SrMoO3 [C2/m]; PBEsol+DMFT; coefficient of the T-linear term in the electronic heat capacity: 7.430 mJ/(mol K²) [measured: SrMoO3 (Imma): Sommerfeld coefficient = 7.9 mJ/(mol K²) (roughly, from the heat capacity, on single crystals)]
NbTe4 [P4/mcc], +1.5% biaxial strain in the (100) plane; PBEsol+DMFT; coefficient of the T-linear term in the electronic heat capacity: 3.325 mJ/(mol K²)
SrYPd2Ga2 [P-3m1]; r²SCAN; energy above the convex hull: 24 meV atom⁻¹; cohesion energy: 4.11 eV per atom; electronic DOS g(EF): 0.59 per eV per atom; bare Sommerfeld coefficient: 8.34 mJ/(mol K²); D_calc: 6.59 g/cc
amorphous Ge34As21Se45; r2SCAN+rVV10 (remark: a learned potential made the glass); S_vib(300 K): 4.70 k_B per atom; phonon zero-point energy: 28.1 meV atom⁻¹
hexagonal Ti3Co2Ga3 [P-62m]; PBEsol+DMFT; coefficient of the T-linear term in the electronic heat capacity: 11.128 mJ/(mol K²)
orthorhombic ordered In0.25Ga0.25Al0.5P [Amm2]; PBEsol; frequency of the lowest Γ-point optical mode (negative values denote imaginary frequencies): 60.01 cm⁻¹; mean coefficient of linear thermal expansion at T = 300 K: 3.919 ppm/K; Grüneisen parameter at 300 K: 0.569; Cp(300 K): 43.04 J/(mol K); absolute entropy at 298.15 K: 50.24 J/(mol K)
TiMo2GaC2 [P63/mmc]; r²SCAN; energy above the convex hull: 0.0 meV atom⁻¹; cohesion energy: 6.16 eV per atom; electronic DOS g(EF): 0.43 per eV per atom; bare Sommerfeld coefficient: 6.12 mJ/(mol K²); D_calc: 7.68 g/cc
orthorhombic BaPd4Pt [Cmmm]; r²SCAN; energy above the convex hull: 0.0 meV atom⁻¹; cohesion energy: 4.44 eV per atom; electronic DOS g(EF): 0.84 per eV per atom; bare Sommerfeld coefficient: 11.88 mJ/(mol K²); D_calc: 10.88 g/cc; DFT+SOC formation energy: -0.417 eV per atom
hexagonal LaNiSb [P6_3/mmc], biaxial ε∥ = +1.2%, (10-10) plane; PBEsol+DMFT; coefficient of the T-linear term in the electronic heat capacity: 3.840 mJ/(mol K²)
monoclinic C8H4N2O2 [P2_1/c]; r2SCAN+rVV10; isochoric heat capacity CV at T = 50 K: 34 J/(mol K); isochoric heat capacity CV at T = 100 K: 59 J/(mol K); isochoric heat capacity CV at T = 200 K: 102 J/(mol K); isochoric heat capacity CV at T = 298 K: 149 J/(mol K); isochoric heat capacity CV at T = 600 K: 259 J/(mol K); isochoric heat capacity CV at T = 1000 K: 323 J/(mol K)
cristobalite-type BAsO4 [I-4]; first-order quasi-harmonic phonons in HSE06 (with r2SCAN's k-mesh correction); mean linear thermal expansivity αV/3 at 300 K from HSE06: 4.9 ppm/K; HSE06 mean CLTE, 300 K to 1000 K: 7.1 ppm/K; average Grüneisen parameter at 300 K (HSE06): 0.38; isochoric temperature derivative of pressure at 300 K from the HSE06 hybrid functional: 0.77 MPa/K; B_Reuss at 300 K from HSE06: 52.6 GPa; heat capacity at constant pressure at 300 K by HSE06: 87.0 J/(mol K) [measured: bulk modulus = 49 GPa (powder, high-pressure X-ray diffraction)]
monoclinic CuZn4 [Cm]; r²SCAN; energy above the convex hull: 52 meV atom⁻¹; cohesion energy: 1.98 eV per atom; electronic DOS g(EF): 0.22 per eV per atom; bare Sommerfeld coefficient: 2.55 mJ/(mol K²); D_calc: 7.51 g/cc
tetragonal ordered TiIn0.2Al0.8 [P4/mmm]; r²SCAN; energy above the convex hull: 6 meV atom⁻¹; cohesion energy: 4.42 eV per atom; electronic DOS g(EF): 0.79 per eV per atom; bare Sommerfeld coefficient: 3.70 mJ/(mol K²); D_calc: 4.61 g/cc
NbZr3C2N2 [Cmmm]; PBEsol+DMFT; coefficient of the T-linear term in the electronic heat capacity: 6.392 mJ/(mol K²)
Zr6FeSe2 [P-62m]; r²SCAN; energy above the convex hull: 40 meV atom⁻¹; cohesion energy: 5.57 eV per atom; electronic DOS g(EF): 0.54 per eV per atom; bare Sommerfeld coefficient: 11.43 mJ/(mol K²); D_calc: 7.20 g/cc
orthorhombic Sr3Cu2Ga2 [Pbcm]; r²SCAN; energy above the convex hull: 55 meV atom⁻¹; cohesion energy: 2.96 eV per atom; electronic DOS g(EF): 0.52 per eV per atom; bare Sommerfeld coefficient: 8.68 mJ/(mol K²); D_calc: 4.97 g/cc
hexagonal V2Cr3Ge [P6_3/mmc]; r²SCAN; energy above the convex hull: 219 meV atom⁻¹; cohesion energy: 3.93 eV per atom; electronic DOS g(EF): 0.37 per eV per atom; bare Sommerfeld coefficient: 5.28 mJ/(mol K²); D_calc: 7.23 g/cc
CdI2-type vanadium ditelluride (VTe2), biaxial ε∥ = -1.5%, (0001) plane; PBEsol+DMFT; coefficient of the T-linear term in the electronic heat capacity: 15.120 mJ/(mol K²)
tetragonal Nb5Pd4Si4 [I4/m]; r²SCAN; energy above the convex hull: 20 meV atom⁻¹; cohesion energy: 5.84 eV per atom; electronic DOS g(EF): 0.68 per eV per atom; bare Sommerfeld coefficient: 20.8 mJ/(mol K²); D_calc: 8.29 g/cc
LiN3 [C2/m]; r2SCAN, quasi-harmonic to first order, at constant pressure, with the electrons' part, if any; r2SCAN isobaric heat capacity at 300 K: 74.0 J/(mol K)
monoclinic CoCu6 [C2/m]; PBEsol+DMFT; coefficient of the T-linear term in the electronic heat capacity: 31.591 mJ/(mol K²)
monoclinic La3CoNi [C2/m]; r²SCAN; energy above the convex hull: 71 meV atom⁻¹; cohesion energy: 4.32 eV per atom; electronic DOS g(EF): 0.84 per eV per atom; bare Sommerfeld coefficient: 9.90 mJ/(mol K²); D_calc: 6.93 g/cc
arsenopyrite-type rhodium diantimonide (RhSb2); PBEsol+DMFT; coefficient of the T-linear term in the electronic heat capacity: 0.255 mJ/(mol K²)
tetragonal PtMn8 [I4/mmm]; PBEsol+DMFT; coefficient of the T-linear term in the electronic heat capacity: 49.320 mJ/(mol K²)